Q: What does MACE-MPA-0 (machine-learned potential) give for ScTiN2 [P4/mmm] (1 + 1 superlattice)?
A: The volume per atom is 10.5 Å3/atom.

Q: What does DFT (r2SCAN) give for PtPdSi2 [Pmn2_1, orthorhombic] ([010] axis strained uniaxially by +1.5%)?
A: The volume per atom is 15.0 Å3/atom.

Task: estimate the DFT-PBEsol result for Föppl-structure LiO.
Answer: volume per atom 8.0 Å3/atom
In experiments on it, the volume is 8.37 Å³/atom (diffraction).

Task: estimate the DFT (r2SCAN) result for AlNbO4 [F-43m, cubic].
Answer: volume per atom 23.6 Å3/atom